r2SCAN+rVV10 gives amorphous Al0.38Nb0.3Mg0.18Hf0.14O1.78 (remark: a learned potential made the glass) a harmonic heat capacity (100 K) of 0.185 J/(g K), a harmonic heat capacity (150 K) of 0.295 J/(g K), a harmonic heat capacity (200 K) of 0.385 J/(g K), a harmonic heat capacity (250 K) of 0.456 J/(g K), a harmonic heat capacity (300 K) of 0.510 J/(g K) and a harmonic heat capacity (400 K) of 0.581 J/(g K).
r2SCAN+rVV10 shifted to the HSE06 gap predicts that K2P2Pt in Cmcm has a refractive index at 589 nm (along a) of 2.96, a refractive index at 589 nm (along b) of 3.48 and a refractive index at 589 nm (along c) of 3.85.
HSE06 hybrid DFT gives a missing copper atom (VCu) in CuFSrTe in P4/nmm a transition level above valence band (0/-1) of 0.08 eV and a transition level below conduction band (0/-1) of 2.46 eV.
DFT (PBEsol) predicts that CdSe4SnZn in I-4 (-1% biaxial strain parallel to (001)) (remark: doubtful) has a static dielectric constant of 12.1.
r2SCAN+rVV10 predicts that Ca2HgCdS4 in I-42m has a volume of 27.9 Å³/atom.
r2SCAN meta-GGA gives a dilute Mo dopant in Cu3Sn in P63/mmc (remark: it replaces Cu; with a chemical potential of 0.0 eV for the replaced atom) a heat of solution from its element of 1.41 eV.
HSE06 hybrid DFT predicts that interstitial carbon (C_i) in amorphous La–Al–O (20 at.% La, 20 at.% Al and 60 at.% O) (arithmetic mean over sites) (remark: this method missed its lab check; a learned potential made the glass) has a vertical level above valence band (charge -1 to 0) of 2.07 eV, a vertical level below conduction band (charge -1 to 0) of 3.20 eV, a vertical level above valence band (charge -2 to -1) of 2.40 eV, a vertical level below conduction band (charge -2 to -1) of 2.87 eV, a vertical level above valence band (charge -3 to -2) of 1.82 eV and a vertical level below conduction band (charge -3 to -2) of 3.44 eV.
MACE-MPA-0 (machine-learned potential) predicts that FeNaP in P4/nmm has a bulk modulus of 43 GPa.
r2SCAN+rVV10 shifted to the HSE06 gap gives CaCl9Cs3Sr2 in P-3m1 an onset of direct absorption at 1 per μm of 6.76 eV, a calculated onset above band gap of 0.22 eV, an onset of direct absorption at 10 per μm of 7.39 eV, a direct absorption at 589 nm of 0.00 per μm and an efficiency of an ideal solar cell 0.5 μm thick by direct absorption of 0.0 %.
r2SCAN+rVV10 predicts that CoIrTe4 in P2/m has a colour CIELAB (L*) of 77, a colour CIELAB (a*) of -2, a colour CIELAB (b*) of 2 and a colour CIELAB (C*) of 3.
r2SCAN meta-GGA gives CdCl2Cs2O6V2 in Cm a static dielectric constant of 9.7.
r2SCAN+U+rVV10 gives CoHfO6Sn in P-1 a formation energy of -2.20 eV/atom.
r2SCAN+rVV10 predicts that AgCl6PdRb in P312 has a nearest neighbours (Pd–Cl) of 2.33 Å, a nearest neighbours (Ag–Cl) of 2.70 Å and a nearest neighbours (Rb–Cl) of 3.22 Å.
HSE06 hybrid DFT predicts that Cd2F9Fr3Na in P-3m1 has a calculated gap of one spin of 6.78 eV.
DFT-LDA predicts that Ir4PtTi in F-43m has a density of states within about 0.2 eV of the Fermi level of 1.307 states/eV per atom.
MACE-MPA-0 (machine-learned potential) gives rhombohedral lanthanum ferrite (at 7.5 GPa) a volume of 12.0 Å³/atom. Experimentally, LaFeO3 (Pnma) at ambient pressure has a volume of 12.10 Å³/atom (50 K, diffraction).
HSE06 hybrid DFT gives F6K2LaNa in I4/m an electron effective mass of 0.57 m_e.
MACE-MPA-0 (machine-learned potential) gives Co8GeSn in C2/m a formation energy of 0.17 eV/atom.
r2SCAN+rVV10 with HSE06 band edges predicts that the cubic ZrO2(111)/InBr(111) heterojunction has a valence offset (film less substrate) of -3.17 eV and a conduction offset (film less substrate) of 0.52 eV.
r2SCAN meta-GGA gives Ga2ScY in Amm2 an elastic constant (C44) of 42.4 GPa, an elastic constant (C55) of 48.5 GPa and an elastic constant (C66) of 77.6 GPa.
r2SCAN shifted to the HSE06 gap + spin-orbit coupling gives C7H14BiNO2S2 in P21 a refractive index at 589 nm (at 14° from c) of 1.93, a refractive index at 589 nm (at 34° from a) of 1.99 and a refractive index at 589 nm (along b) of 2.00.
r2SCAN with HSE06's shift gives amorphous Sb0.21Te0.79 (remark: a learned potential made the glass) a refractive index at 1550 nm of 5.219.
r2SCAN+rVV10 gives As3Ba2F2Sr4 in I4/mmm an electrons per atom (filled shells, F 2p) of 5.7 and a band centre from the Fermi level (filled shells, F 2p) of -8.78 eV.
r2SCAN meta-GGA gives Ruddlesden-Popper Al2O7Sm2Sr a rms displacement at 298 K (O, c) of 0.075 Å and a rms displacement at 298 K (O, perpendicular to c) of 0.077 Å.